Computed values

Within r²SCAN, NpInNa$_{2}$O$_{6}$ in P2$_{1}$/c, monoclinic is found to have a shear modulus of 56 GPa and a Young's modulus of elasticity of 141 GPa. Within HSE, InGaO3 in R3m is found to have a volume of 11.5 Å^3/atom. In the lab, InGaO3 (P63/mmc) shows a volume of 11.42 Å³/atom (diffraction). Nb2Si2C3 in I4/mmm was studied in GGA-PBE, where its theoretical band gap equals 0.00 eV. Within r²SCAN, HoMgIn in P-62m (remark: 4f moments left out) is found to have a net magnetic moment μ of 0.00 μB per atom. Within GGA-PBEsol, Rh$_{2}$LaGe$_{2}$ in I4/mmm, tetragonal is found to have a mass per unit volume of 8.94 g/cm3 and an electronic density of states at the Fermi level N(E$_{F}$) of 0.55 per eV per atom. hcp Re (biaxially strained by -2.4% in the (0001) plane) was studied in GGA-PBEsol, where its electron-phonon resistivity at 300 K equals 9.9 μΩ·cm. In the lab, unstrained Re (hcp, P63/mmc) shows a resistivity of 18.9 μΩ cm (295 K). A15 Nb3Pb in Pm-3n was studied in GGA-PBE, where its ΔH$_{f}$ equals 0.12 eV atom⁻¹. When it is measured, the formation enthalpy is -0.1078 eV/atom (high-temperature direct synthesis calorimetry). Within HSE, AgTcO4 in I41/amd is found to have a theoretical band gap of 3.31 eV. Within r²SCAN, the (103) surface of CaNi2Ge2 in I4/mmm (no spin) is found to have an E$_{vac}$ − E$_{F}$ of 3.96 eV. Within GGA-PBE, $\mathrm{H_{i}}^{0}$ in Li$_{4}$NI in R$\bar{3}$m, rhombohedral (24-atom host supercell) is found to have a maximum host-atom displacement of 0.892 Å. Within HSEsol, AgNdTe$_{2}$ in P$\bar{3}$m1, trigonal (remark: 4f moments left out) is found to have a net magnetic moment μ of 0.00 μB per atom. A nanosheet of Sb$_{4}$S$_{3}$SeTe$_{2}$ in Pm, monoclinic (number of layers: 3) was studied in PET-OMat-S+D3(BJ) (machine-learned potential), where its energy of cleavage equals 0.35 J m-2. Within r²SCANh, NbHf$_{2}$InO$_{8}$ in P2, monoclinic is found to have a theoretical minimum direct band gap of 4.59 eV, a mass per unit volume of 7.92 g/cm3 and an energy above the convex hull of competing phases of 40 meV/atom. Within r²SCAN+rVV10, AlHgS$_{2}$ in C2, monoclinic is found to have a ΔH$_{f}$ of -0.82 eV atom⁻¹. Within GGA-PBEsol, ZnCdS$_{2}$ in R3m, rhombohedral is found to have a lattice constant a of 3.934 Å, a lattice constant c of 19.53 Å, a mass per unit volume of 4.603 g/cm3 and an average nearest-neighbor distance ⟨d$_{NN}$⟩ of 2.368 Å. Within PET-OMAD-S (machine-learned potential), chalcopyrite SnCdAs$_{2}$ is found to have a Voigt–Reuss–Hill shear modulus of 24.58 GPa, a VRH-averaged elastic modulus E of 64.01 GPa, a stiffness matrix element C11 of 75.81 GPa, a stiffness matrix element C12 of 43.71 GPa, a stiffness matrix element C13 of 43.31 GPa and a stiffness matrix element C33 of 73.41 GPa. As measured, it has a Young's modulus of 75 GPa.